## Mg3VS4 [P-6m2]
HSE06 results
theoretical electronic band gap: 3.09 eV

## Mn5Bi [P4/nmm]
r²SCAN results
formation energy from the elements: 0.08 eV atom⁻¹

## BaCoTeO6 [P312]
r2SCAN+U+rVV10 results
V/N: 14.2 Å^3/atom

## MgBeSi2As4 [I-4], 300 K
r²SCAN results
frequency below which phonons contribute 50% of κ_L in 100 nm grains: 96 cm⁻¹
frequency below which phonons contribute 90% of κ_L in 100 nm grains: 145 cm⁻¹

## Ru2AgNi [P4mm]
MACE-MPA-0 (machine-learned potential) results
remark: without LO-TO splitting
highest-frequency Γ mode without LO–TO splitting: 193 cm⁻¹

## AsOFCl2 [P21/c], under 4 GPa
N12-SX results
theoretical min. direct gap: 4.869 eV

## C26H16N8O2 [P-1]
r2SCAN+rVV10 results
C24: -6.1 GPa
C25: 2.8 GPa
C26: 4.6 GPa
C34: -4.5 GPa
C35: 4.6 GPa
C36: 5.6 GPa

## Ta4MoC4 [I4/m]
r²SCAN results
V_zz(Ta): 12.9 ×10²¹ V/m²
asymmetry parameter η of the Ta EFG tensor: 0.31
absolute value of the nuclear quadrupole coupling constant of tantalum: 987 MHz
highest zero-field quadrupole resonance frequency of the Ta nuclei: 209 MHz
V_zz(Mo): 3.76 ×10²¹ V/m²
asymmetry parameter η of the Mo EFG tensor: 0.00

## RbAgC2 [P42/mmc]
PBEsol results
remark: without LO-TO splitting
highest-frequency Γ mode without LO–TO splitting: 1995 cm⁻¹
lab value: RbAgC2 (P4/mmm): highest zone-centre phonon 1961 cm⁻¹ (powder, Raman)

## tetragonal AgAlSe2(103)/tetragonal CuInSe2(103) heterojunction, fit 2
HSE06 results
remark: not checked against measurements
valence band offset (AgAlSe2 relative to CuInSe2): -0.66 eV
conduction band offset (AgAlSe2 relative to CuInSe2): 0.91 eV

## tetragonal Ni3P, (101) slab, without spin polarization
r²SCAN results
specific surface energy: 1.89 J/m^2

## La2MgRh4Ga3 [P-4m2]
r²SCAN results
theoretical electronic band gap: 0.00 eV

## Sc4BCl6 [Pbam]
r²SCAN results
mean Bader atomic volume of scandium: 10.6 Å³
mean Bader atomic volume of boron: 21.6 Å³
mean Bader atomic volume of chlorine: 29.0 Å³

## NiAs-type ScTe
r2SCAN+rVV10 results
density of states at the Fermi energy including spin-orbit interaction: 0.68 per eV per atom

## MgZnS2 [Cm]
r²SCAN results
remark: without LO-TO splitting
highest-frequency Γ mode without LO–TO splitting: 360 cm⁻¹

## HfCu5Zn7 [Imm2]
r²SCAN results
density of electronic states at ε_F: 0.42 per eV per atom

## In5PSb4 [R3m], +3% biaxial strain in the (0001) plane
r²SCAN results
unit-cell parameter a: 4.684 Å
c lattice constant: 54.77 Å
D_calc: 5.228 g/cc
mean NN distance: 2.779 Å
min. In–1NN distance: 2.568 Å
first-shell In bond distance (max.): 2.859 Å

## wurtzite ZnTe, V_Zn defect
r2SCAN+rVV10 with HSE06 band edges results
transition level ε(0/−1) measured from the VBM: 0.03 eV
transition level ε(0/−1) measured down from the CBM: 2.31 eV
transition level ε(−1/−2) measured from the VBM: 0.38 eV
transition level ε(−1/−2) measured down from the CBM: 1.96 eV

## MAX-phase Ti2GaN(0001)/tetragonal CuGaTe2(103) junction
r2SCAN+rVV10 results
remark: this method failed a lab check: work of separation
work of interfacial separation: 2.87 J/m^2

## Hg5Sb2Br5 [P-1]
r2SCAN+rVV10 results
formation energy from the elements: -0.31 eV atom⁻¹

## FrKMnCl4 [P21/m]
HSE06 results
largest sphere-integrated Mn moment magnitude: 4.28 Bohr magnetons

## SrLaAlO4 [I4mm], 600 K
r²SCAN results
a-axis lattice thermal conductivity of a single 100 nm grain: 4.0 W/mK
intragranular κ_lat along the b axis (grain size 100 nm): 4.0 W/mK
κ_L along c in a single 100 nm grain: 2.8 W/mK

## Hf2TiN2 [C2/m], isolated Ag solute atom
r²SCAN results
remark: it replaces Ti; with a chemical potential of -0.54 eV for the replaced atom
ΔH_sol (elemental solute reference): 2.67 eV

## Ga0.5625In0.4375Sb/Al0.875In0.125Sb heterojunction, coherently strained to (001)-oriented InAs
HSE06 with spin–orbit coupling results
conduction band offset (Al0.875In0.125Sb relative to Ga0.5625In0.4375Sb): 0.518 eV
valence band offset (Ga0.5625In0.4375Sb relative to Al0.875In0.125Sb): 0.464 eV
theoretical bandgap of Ga0.5625In0.4375Sb: 0.333 eV
theoretical bandgap of Al0.875In0.125Sb: 1.32 eV